Calculated properties

r2SCAN, of the electrons alone gives NaTlBa$_{2}$Te$_{4}$ [I-42m] a refractive index anisotropy (Δn) of 0.026 and a n of 2.895. PBEsol gives ScTiIr$_{5}$P$_{2}$ [P4/mmm] (wavelength: 450, thickness: 10) a chroma C* of 0.00, a total solar absorptance of a smooth, flat surface of 43 %, a daylight transmittance at a film thickness of 10 nm of 10 %, a width of the photon-energy range with indefinite permittivity of 0.07 eV and a reflectance contrast between polarisations at 450 nm of 3 points. r2SCAN+U predicts that Sr$_{2}$MnFeO$_{6}$ [Fm-3m] has a crystallographic density D$_{x}$ of 5.56 g/cc, an energy relative to the most stable decomposition products of 26 meV/atom and a DOS at E$_{F}$ of 0.32 per eV per atom. PBE+D3 gives ordered BiSBr$_{0.75}$Cl$_{0.25}$ [Pm] (remark: doubtful: it includes the strain energy of another functional's geometry) an energy of mixing ΔE$_{mix}$ (reference states: BiSBr and BiSCl, both in space group Pnma) of 1.500 meV/atom. r2SCAN gives CsRuHgAs [P4/nmm] a crystallographic density D$_{x}$ of 7.40 g/cc, a crystal binding energy relative to isolated atoms of 3.00 eV/atom and a DOS at E$_{F}$ of 0.584 per eV per atom. HSE06 gives BeGeN2 [Pna21] a calculated bandgap of 5.03 eV. In the lab, BeGeN2 (Pmc21) shows a band gap of 4.9 eV (powder, diffuse reflectance). r2SCAN predicts that Ac3Ir [P-3m1] has a mean atomic volume of 40.8 A^3/atom. MACE-MPA-0 (machine-learned potential) predicts that zinc-blende beryllium selenide [F-43m] (+1.2% uniaxial deformation along [110]) has a ΔE vs. the undeformed cell of 0.969 meV/atom and an applied uniaxial stress (σ > 0 for tension) of 1.448 GPa. PBEsol predicts that MgPbS$_{2}$ [P4/mmm] has a calculated bandgap of 0.00 eV. PBEsol gives InAlO3 [R3m] a softest optical mode frequency at q = 0 (negative if unstable) of 179.3 cm-1. r2SCAN+rVV10 gives Rb2AsTe3 [C2/m] a total magnetic moment per atom of 0.00 μB/atom. r2SCAN+U predicts that Fe$_{2}$GeO$_{5}$ [I4$_{1}$/amd] has a largest atomic magnetic moment of 4.02 μB, a μ_0M_s of 0.00 T and an energy of the lowest non-ferromagnetic order relative to the ferromagnetic state of -59.3 meV per magnetic atom. r2SCAN+rVV10 gives Pb2(CO3)F2 [Cm] a mean atomic volume of 14.3 A^3/atom. PBE gives LiBa$_{3}$N [P6$_{3}$/mmc] a crystallographic density D$_{x}$ of 3.54 g/cc, an energy relative to the most stable decomposition products of 9 meV/atom, a crystal binding energy relative to isolated atoms of 2.78 eV/atom and a DOS at E$_{F}$ of 0.79 per eV per atom. r2SCAN+D4 predicts that Ta$_{2}$O$_{4}$(TeO$_{3}$) [C2] has a frequency of the softest optical mode at the Brillouin-zone center of 56 cm-1, a highest optical phonon frequency for q → 0 including the nonanalytic term of 971 cm-1 and a lowest principal value of static ε$_{r}$ of 19.63. r2SCAN gives PtBeSi [Pnma] a heat of formation of -0.55 eV/atom. r2SCAN predicts that rubidium perrhenate [I-42m] (remark: without LO-TO splitting) has a maximum zone-center phonon frequency (no LO-TO splitting) of 986 cm-1. PBEsol predicts that CaGeN$_{2}$ [R-3m] (remark: doubtful: the cell is unstable against strain in DFT) has a second-order elastic constant C$_{11}$ of 89.09 GPa, a second-order elastic constant C$_{12}$ of 33.25 GPa, a second-order elastic constant C$_{13}$ of 46.37 GPa, a second-order elastic constant C$_{33}$ of 218.3 GPa and a second-order elastic constant C$_{44}$ of -8.62 GPa. r2SCAN gives SrPd$_{2}$Zn [R-3m] a crystallographic density D$_{x}$ of 7.90 g/cc, a crystal binding energy relative to isolated atoms of 3.53 eV/atom and a DOS at E$_{F}$ of 0.30 per eV per atom. r2SCAN predicts that a (0001)-oriented surface of AcPdP [P6$_{3}$/mmc] has an electron work function of 2.35 eV. r2SCAN+U predicts that Rb$_{2}$NaMoF$_{6}$ [Fm-3m] has a crystallographic density D$_{x}$ of 4.19 g/cc. When Rb2NaMoF6 (Fm-3m) is measured, the density is 4.13 g/cm³ (elpasolite, powder). HSEsol predicts that cubic zinc(II) selenide has a calculated bandgap of 2.36 eV. In the lab, it shows a band gap of 2.7 eV (bulk). PBEsol predicts that AlB2-type YB2 [P6/mmm] (-3.6% biaxial strain in the (0001) plane, other dimensions held) has a mean nearest-neighbour distance of 2.095 Å, a min. Y–1NN distance of 2.641 Å and a d$_{max}$ from Y to its first coordination shell of 2.641 Å. MACE-MPA-0 (machine-learned potential) predicts that PtRhCu$_{2}$ [I-4m2] (remark: without LO-TO splitting) has a maximum zone-center phonon frequency (no LO-TO splitting) of 203 cm-1.